formula; symmetry; case; functional; remark; result; lab value
LaPTe; Cmmm; -; HSE; -; "density 5.91 g/cm³; energy above competing phases 40 meV/atom"; -
tetragonal VTiB2; #123; -; r²SCAN; -; "resistivity from phonons at 300 K (in the basal plane) 7.226 μΩ cm; resistivity from phonons at 300 K (along c) 7.553 μΩ cm; electron-phonon coupling constant λ 0.316; electrons' mean free path at 300 K 12.38 nm"; -
NaZn4P3; P4/mmm; -; r2SCAN+rVV10; -; "lowest optical vibration 12 cm⁻¹; highest vibration at Γ, with the longitudinal shift 324 cm⁻¹; frequency of Na in step with its own copies 72 cm⁻¹"; -
SrMgSn2O6; R3; -; r²SCAN; -; "density 5.82 g/cm³; energy above competing phases 61 meV/atom; cohesive energy 5.05 eV/atom"; -
rhombohedral Ni2Se3S; #148; -; r2SCAN+rVV10; -; formation energy -0.35 eV per atom; -
cubic MnTiCa2O6; #225; -; PBE+U; "not the ground state; doubtful"; hole mass (harmonic mean over directions) 1.077 m_e; -
α-Sn; #227; under biaxial strain of +2.25% in the (110) plane, other dimensions fixed; PW91; -; "density of states within about 0.2 eV of the Fermi level 0.110 states/eV per atom; energy relative to the unstrained cell 9.463 meV/atom; mean in-plane stress, positive in tension 1.758 GPa"; -
tetragonal Pt2CoNb; #139; double counting: fixed, kelvin: 600; PBEsol+DMFT at 600 K with a fixed double counting, paramagnetic; -; "paramagnet's gap by DMFT 0.0 eV; mass enhancement by DMFT 2.0; electronic heat capacity coefficient γ by DMFT, per formula unit 20.6 mJ/(mol K²); paramagnet's largest lasting local moment along one axis by DMFT 0.8 μB; largest instantaneous local moment along one axis by DMFT 1.71 μB"; -
hexagonal Co3TmB2; #191; -; r²SCAN; -; formation energy -0.46 eV per atom; -
CsSnCl3; R3c; -; r2SCAN+rVV10; -; volume 33.6 Å³ per atom; CsSnCl3 (Pm-3m): volume 33.35 Å³/atom (diffraction)
zinc-blende GaAs; F-43m; at 1 GPa; PBE0; -; calculated band gap 2.05 eV; GaAs (F-43m) at ambient pressure: band gap 1.43 eV (bulk)
monoclinic InO2H2F; #9; -; r²SCAN; -; volume 9.7 Å³ per atom; -